Calculated properties

Calculations on trigonal Cs$_{3}$LiCo$_{2}$Br$_{8}$ in P-3m1 with r2SCAN+U+rVV10 yield a Cs 5p electron count per atom (filled states) of 6.0, a normalized first moment of the occupied Cs 5p projected density of states about the VBM of -6.67 eV, a Co 3d electron count per atom (filled states) of 7.3, a normalized first moment of the occupied Co 3d projected density of states about the VBM of -3.06 eV, a Br 4p electron count per atom (filled states) of 5.7 and a normalized first moment of the occupied Br 4p projected density of states about the VBM of -1.33 eV. Calculations on Mg2GeSe4 in Pnma with strained cells' stresses (r2SCAN) yield an AMSET input longitudinal modulus of 83 GPa. With PBEsol+DMFT, we obtain for rhombohedral IrNi$_{3}$Ag$_{4}$ in R3m a largest long-lived d-shell local moment in the paramagnetic state of 0.504 Bohr magnetons, a max. instantaneous d moment of 1.033 Bohr magnetons and an effective mass enhancement of 2.407. Calculations on trigonal NaAc$_{3}$Co$_{2}$O$_{9}$ in P321 with r2SCAN+U yield an energy offset ΔE to the next same-spin valence band of 0.05 eV. Calculations on orthorhombic Ag$_{3}$Ga in Pmmn with r²SCAN yield a mean ε2 over 800–2500 nm (interband only, no Drude term) of 31. With r2SCAN+rVV10, we obtain for monoclinic C$_{16}$H$_{14}$N$_{2}$OS$_{2}$ in C2 a ⟨q$_{Bader}$⟩(C) of 0.14 e, a ⟨q$_{Bader}$⟩(H) of 0.07 e, a ⟨q$_{Bader}$⟩(O) of -1.18 e, a ⟨q$_{Bader}$⟩(N) of -1.26 e and a ⟨q$_{Bader}$⟩(S) of 0.19 e. With r2SCAN, harmonic, we obtain for tetragonal TaW$_{2}$B in I4$_{1}$/amd a max. phonon freq. (r2SCAN) of 685 cm-1, a lowest cell-doubling phonon frequency (r2SCAN, negative if imaginary) of 25 cm-1 and an ω$_{upper}$/ω$_{lower}$ of the lowest phonon gap (r2SCAN, 1 for no gap) of 2.18. Calculations on monoclinic HfNbTe$_{4}$ in C2/m with r2SCAN+rVV10 yield a bare plasma frequency ω$_{pl}$ of 3.13 eV, a Fermi velocity v$_{F}$ (rms) of 4.59 ×10⁵ m/s, a ρλ of 24.6 ×10⁻¹⁶ Ω m², a plasma frequency along the direction where it is lowest of 1.45 eV, a maximum Drude plasma frequency of 3.78 eV and a ρλ product along the best axis of 17.4 ×10⁻¹⁶ Ω m². Calculations on the TaN(11-20) [P-62m]/SrTiO$_{3}$(100) interface with r2SCAN+rVV10 yield a minimum interfacial distance of 1.91 Å. In the lab, WTe2 (1T' monolayer, Pmn21) shows a band gap of 0.06 eV (monolayer, film, doped, ARPES). With HSE06, we obtain for 2H-WTe2 in P63/mmc a theoretical energy gap of 1.2 eV. With r2SCAN with HSE06 band edges, we obtain for Fe on Al's site in Ca3Al2O6 in I4/mmm a photoluminescence linewidth at room temperature for recombination of a valence-band hole with the defect in charge state -1 of 0.72 eV. Calculations on the neutral Mg vacancy in S-MgCuAl$_{2}$ (Mg-rich) with r²SCAN yield an E$_{f}$ (unrelaxed) of 1.41 eV and a Δμ$_{tot}$ of 0.0 Bohr magnetons. With r²SCAN, we obtain for NbP2S8 in P-4n2 a centre wavenumber of the strongest Raman band of 584 cm-1, an area fraction of the most intense Raman line in per cent of 15, a scattering efficiency of the strongest Raman line of 600 ×10⁻⁹ per cm per sr, a Raman efficiency (total) of 4100 ×10⁻⁹ per cm per sr and a mean optical dielectric constant of 4.87. Calculations on hexagonal LaRhSn in P-62m with r²SCAN yield an incompressibility of 100 GPa. With r2SCAN + SOC, we obtain for half-Heusler LiZnSb (remark: The undoped crystal's own electrons and holes change the coefficient by 10 μV/K or more up to 10¹⁸ per cm³ at 900 K, and the second set's often at heavier doping and lower temperature too. Those values hang on the gap, and on giving electrons and holes the same relaxation time. r2SCAN usually makes a gap too narrow. HSE06 gives these bands a gap of 1.17 eV) a thermoelectric power of the undoped crystal at 600 K of -14 μV K⁻¹ and a thermoelectric power of the undoped crystal at 900 K of -47 μV K⁻¹. Calculations on tetragonal Ta$_{4}$FeNi in I422 with r²SCAN yield an unscreened free-carrier plasma energy ħω_p of 3.28 eV, a lowest plasmon frequency of 20.72 eV, an absorptance averaged over the solar spectrum in the opaque limit of 37 %, a fraction of daylight transmitted by a 10-nm-thick film of 16 %, a width of the hyperbolic region of 0.00 eV and a mean ε2 over 800–2500 nm (interband only, no Drude term) of 55. Calculations on rhombohedral PdPt$_{2}$Sn$_{4}$ in R-3m with r²SCAN yield a theoretical electronic band gap E$_{g}$ with SOC included of 0.00 eV. Calculations on the random-alloy phase of Fe$_{x}$Mn$_{1-x}$Pt (x = 0.25) in P4/mmm with r²SCAN (remark: One of its two starts of the spins gave no result, and may have been far lower, so its energies are only upper limits) yield an E$_{f}$ of -0.6 eV atom⁻¹. With r²SCAN, we obtain for tetragonal In$_{8}$As in I4/mmm a NN In–As separation of 2.99 Å and a nearest-neighbour In–In distance of 3.05 Å. With r²SCAN, we obtain for tetragonal Zr$_{2}$Ni$_{2}$SnSb in I-42d a Zr 4d electron count per atom (filled states) of 3.2, a centre of gravity of the occupied Zr 4d states with respect to the Fermi energy of -3.20 eV, a Ni 3d electron count per atom (filled states) of 8.9, a centre of gravity of the occupied Ni 3d states with respect to the Fermi energy of -3.06 eV, a Sn 5s electron count per atom (filled states) of 1.3 and a centre of gravity of the occupied Sn 5s states with respect to the Fermi energy of -8.88 eV. With r2SCAN+rVV10 shifted to the HSE06 gap, we obtain for Gd7CoI12 in P1 a refractive index at 589 nm in a direction 28° from the a axis of 2.40, a principal index of refraction at λ = 589 nm with vibration direction 36° from c of 2.43 and an index of refraction at 41° to the b-axis for a wavelength of 589 nm of 2.52. With r²SCAN, we obtain for rhombohedral SrPdGe$_{2}$ in R-3m a real part of the dielectric function at 633 nm of -1.1 and an imaginary part of the relative permittivity at 633 nm of 15. Measurements on CaSiN2 (Pbca) find a volume of 12.11 Å³/atom (150 K, diffraction). Calculations on orthorhombic CaSiN$_{2}$ in Pna2$_{1}$ with r²SCAN yield a V/N of 12 Å³/atom. Calculations on GeSb2SeTe3 in Pm (-2% biaxial strain in the (001) plane) with HSE06 yield a theoretical energy gap of 0.3 eV.